NaCo2FeF8 (Cmmm) was studied in r2SCAN+U, where its m_h* (∥ a) equals 20 m₀.

Within r2SCAN+rVV10, AlCd2AgTe4 (I-42m, no. 121) (at 300 K) is found to have a third-order anharmonic force in classically sampled thermal configurations as a percent of the harmonic force of 23, a 4ph percentage of the scattering rate of heat-carrying modes of 28 and a coherence contribution to lattice thermal conductivity in percent of 4.

Within r2SCAN meta-GGA, Co6WV (P-6m2, no. 187) is found to have a magnitude of the spin contribution to the vanadium magnetic moment in the presence of SOC of 0.99 μB, a magnitude of the spin contribution to the tungsten magnetic moment in the presence of SOC of 0.30 μB, a magnitude of the spin contribution to the cobalt magnetic moment in the presence of SOC of 0.82 μB and a net μ_spin (SOC) of 2.90 μB per formula unit.

Sr2NiTeO6 (I4/m) was studied in r2SCAN+U, where its average volume per atom equals 12.4 Å³/atom. As measured, Sr2NiTeO6 (C2/m) has a volume of 12.34 Å³/atom (diffraction).